DFT results

* PSe₂Zr₂ (space group R3̄m): r²SCAN+rVV10 enthalpy of formation -1.6 eV per atom
* Cr₂MnSi₆ (space group C222): r²SCAN electric field gradient V_zz at Cr -1.87 ×10²¹ V/m², EFG asymmetry parameter η at the Cr site 0.75, magnitude of the Cr quadrupole coupling constant 6.77 MHz, maximum chromium nuclear quadrupole resonance (NQR) frequency 3.68 MHz, electric field gradient V_zz at Mn 2.18 ×10²¹ V/m², EFG asymmetry parameter η at the Mn site 0.01
* Ti2S3Te (space group P3m1): r²SCAN-L (remark: doubtful: it includes the strain energy of another functional's geometry) enthalpy of formation -1.3 eV per atom
* As₃CsMg₄ (space group P4/mmm): TPSS orientationally averaged effective hole mass (harmonic average) 0.987 m_0
* SrHf15Si16 (space group Cm): r²SCAN V/N 17 Å³/atom
* Lu₂O₇Pt₂ (space group Fd3̄m), gap: own, wavelength: 295, thickness: 500: r²SCAN with independent particles and r²SCANh's gap variation of the optical absorption onset with polarisation 0.00 eV, abs. coeff. (295 nm) 7.51 per μm, photovoltaic efficiency limit for an absorber thickness of 500 nm 1.1 %, ion-clamped dielectric constant within the independent-particle approximation (IPA) 5.87, Abbe number 17.8
* GeP₄Sr₄ (space group P4̄3n): r²SCAN and r²SCAN+rVV10 wavenumber of the highest-lying longitudinal polar phonon 359 cm^-1
* AlSc₅(001) surface (space group Cmmm), top layer Sc₂Al, then 3 Sc: r²SCAN work function Φ 3.1 eV
* bcc Li(111) deposited on α2-Ti₃Al(0001): r²SCAN+rVV10 interfacial work of separation 1.99 J/m², smallest cross-interface atomic separation 2.78 Å, Φ(film) − Φ(substrate) -1.43 eV
* Cd₄HgMgSe₅Te (space group Cm): r²SCAN enthalpy of formation -0.7 eV per atom
* AuIr₄Nb₅ (space group P4/mmm): r²SCAN reflectance at 450 nm 57 %, reflectance at 550 nm 57 %, reflectance at 633 nm 52 %, reflectance at 650 nm 51 %
* CuMg₂Nb₂O₈ (space group C2/c): r²SCAN net magnetization 0.081 T
* Mn₂PdPt (space group I4/mmm): r²SCAN Re ε_r at 633 nm wavelength 11, dielectric loss factor ε″ at 633 nm wavelength 52
* CrN (space group P6₃/mmc): r²SCAN and PBEsol+U optical permittivity ε_opt 16.3, lattice contribution to the static dielectric constant 14.2, refractive index (RI) 4.03, birefringence 0.967, electronic zero-frequency reflectivity R(0) 0.363, α_e 3.53 Å³ per formula unit; vs expt.: CrN (Fm-3m): electronic permittivity 15 (film, 300 K, far-infrared ellipsometry), refractive index 1.292 (film, at 193 nm)
* BaBr₄Pu (space group C2/c): r²SCAN+rVV10 shifted to the HSE06 gap calculated onset–gap separation (E_onset − E_gap) 0.26 eV, photon energy at which the direct absorption coefficient reaches 10 μm⁻¹ 2.39 eV, direct optical absorption coefficient α at λ = 589 nm 0.60 per μm, theoretical maximum power conversion efficiency of a 0.5 μm thick solar cell from direct absorption 14.6 %
* Cu₂SnY (space group P6₃/mmc): r²SCAN elastic constant C11 166 GPa, elastic constant C12 76.8 GPa, elastic constant C13 67.6 GPa, elastic constant C33 113 GPa, elastic constant C44 46.9 GPa